compound & space group & system & theory & remark & result & lab value \\
\hline
ordered Mg0.5Hg0.5Te & No. 31 & - & r²SCAN and r²SCAN+rVV10 & signs depend on the cell's orientation & lattice contribution to the linear electro-optic coefficient r13 4.92 pm/V; lattice contribution to the linear electro-optic coefficient r51 3.39 pm/V; lattice contribution to the linear electro-optic coefficient r23 -2.31 pm/V; lattice contribution to the linear electro-optic coefficient r42 -1.80 pm/V; lattice contribution to the linear electro-optic coefficient r33 0.81 pm/V & - \\
ZrRuGa & P-62m & - & r²SCAN & - & occupation n_4p per Ga atom 2.3; Ga 4p-band center vs. EF (occupied states) -2.74 eV & - \\
ordered Ti2Sn0.5Si0.5C & No. 187 & uniaxial strain ε = -1% along [11-20] & HSE06 & - & cell volume per atom 13.6 A^3/atom & - \\
rock-salt lead telluride & - & - & r²SCAN & - & bulk modulus K 42 GPa & bulk modulus = 39.8 GPa \\